First-principles data

## Li2BrCl (P4/mmm)
PBE results
mean atomic volume: 19.1 Å³ per atom

## Ti₂NbCN₂ (No. 156)
LDA results
D(E) averaged from about 0.2 eV below to about 0.2 eV above E_F: 0.379 states/eV per atom

## AgZn2InSe4 (I-4)
r²SCAN results
total (electronic + ionic) dielectric constant used for polaron modeling: 10.5

## Mg2SnBr6 (C2/m), sheet, 1 layer
PBE+D3(BJ) results
cleavage energy: 0.18 J/m²

## NiAuAl₄ (No. 141)
r²SCAN results
width of the spectral range with hyperbolic behavior: 0.00 eV
chroma C*: 29
CIELAB lightness: 72
CIELAB red–green component: 27
color coordinate b*: 8
minimum principal-axis plasma energy ħω_p,min: 7.11 eV

## HfTa₂TiO₈ (No. 6), at 8 GPa
r²SCAN results
mean atomic volume: 11.4 Å³ per atom

## crystal of ZnO with lithium doping of 10^16.5 per cm³, thermally annealed at 950 °C following 950 °C growth at anion share 0.85 under hydrogen at 10^0 bar
VASP (PBEsol with hybrid band edges) results
remark: hydrogen from H2 or its compound with the anion, whichever gives it the lower chemical potential
E_F (T = 300 K): 0.473 eV
acceptor level above the valence band maximum: 0.400 eV
log₁₀ of the charge carried by compensating defects in e per cm³: 16.16
log10 of the solubility limit in cm⁻³: 20.68
supersaturation of the dopant: -0.830 eV

## Si₃P₂S₇ (No. 5)
optB86b-vdW results
E_form: -0.43 eV atom⁻¹

## TlFeS2 (C2/m)
r²SCAN results
maximum local magnetic moment: 3.18 μB
magnetization: 0.00 T
ferromagnetic stabilization energy relative to the lowest competing magnetic order: -567 meV per magnetic atom
experiment: ordered moment 1.85 μB (for Fe, moment perpendicular to chain)

## TaWSi₄ (No. 123)
PBEsol results
resistivity ρ at 300 K: 14.7 μΩ·cm

## NaTi2CO2 (P-3m1)
r²SCAN results
line resistivity at 8 nm linewidth and 300 K (square cross-section, r2SCAN): 28.0 μΩ·cm

## Si₂I₂Br₃ (No. 2)
r2SCAN+D4 results
mean atomic volume: 37.9 Å³ per atom

## Rb₃GdF₆ (No. 14)
r2SCAN+rVV10 results
mass per unit volume: 4.23 g/cc
energy above the convex hull of competing phases: 35 meV per atom
atomisation energy per atom: 4.75 eV atom⁻¹

## Pd5IrTe4 (C2)
r2SCAN+rVV10 results
solar absorptance of a flat surface: 43 %
intermediate-to-maximum principal plasma frequency ratio: 0.96
average 400–700 nm optical absorption per particle volume for a small spherical nanoparticle in water: 21.0 μm² per μm³

## vacancy-ordered double perovskite Cs₂SnCl₆, at 3 GPa
PBEsol results
remark: doubtful
direction-averaged hole mass m_h (harmonic mean): 1.174 m_e

## Hf₂ZrTiO₈ (No. 8), at 8 GPa
HSE06 results
calculated bandgap energy: 4.50 eV

## zinc-blende MgSe (F-43m)
PET-OMAD-S (machine-learned potential) results
mean atomic volume: 26.2 Å³ per atom

## RbYSe2 (R-3m)
HSE06 results
calculated bandgap energy: 2.77 eV

## SrAlGeH (No. 156)
PBEsol results
bulk elastic modulus: 52 GPa

## K2SnGeBr6 (R3)
r2SCAN+rVV10 results
E_form: -1.20 eV atom⁻¹

## Ca₂GaTaO₆ (No. 148)
r²SCAN results
total magnetic moment per atom: 0.00 μ_B/atom

## Na6CdTe4 (P63mc)
r2SCAN+rVV10 results
calculated bandgap energy: 2.05 eV

## KNbSe2 (P63mc)
r2SCAN+rVV10, an upper bound results
polar well depth: -2.6 meV per atom

## TlSe-type InGaSe2 (I4/mcm)
r2SCAN+rVV10 results
mass per unit volume: 5.62 g/cc
energy above the convex hull of competing phases: 86 meV per atom
atomisation energy per atom: 3.35 eV atom⁻¹

## TaWB₂ (No. 38)
PBEsol results
resistivity ρ at 300 K: 12.8 μΩ·cm

## Mn₂O₃ (No. 15)
r2SCAN+U results
maximum local magnetic moment: 3.29 μB
magnetization: 0.00 T
ferromagnetic stabilization energy relative to the lowest competing magnetic order: -15 meV per magnetic atom
experiment: Mn2O3 (Pbca): ordered moment 4.2 μB (for Mn, 2 K, neutron powder diffraction)

## rhombohedral CdSnO₃, (112̄0) facet, 11.0 Å thin film
r²SCAN results
E_vac − E_VBM: 7.05 eV

## CdV₂O₆ (No. 12)
SCAN results
remark: doubtful
effective mass of electrons: 3.89 m_e

## BaGaGeH (P3m1)
PET-MAD-S 1.6 (machine-learned potential) results
mean atomic volume: 21.3 Å³ per atom

## SrPt₂As₂ (No. 139)
r2SCAN+rVV10 results
mean atomic volume: 20.2 Å³ per atom

## full-Heusler TiNi₂Sn
PBEsol results
mass per unit volume: 8.561 g/cc
average distance from each atom to its closest neighbor: 2.615 Å
a-axis length: 6.040 Å
⟨d_NN⟩ (Ti site, 8-fold coordination): 2.615 Å
experiment: density 8.35 g/cm³ (AlCu2Mn type, powder, X-ray density), a = 6.089 Å (diffraction)

## RuWN (No. 129)
PET-MAD-S 1.6 (machine-learned potential) results
lowest zone-centre optic mode frequency (negative when imaginary): 77.46 1/cm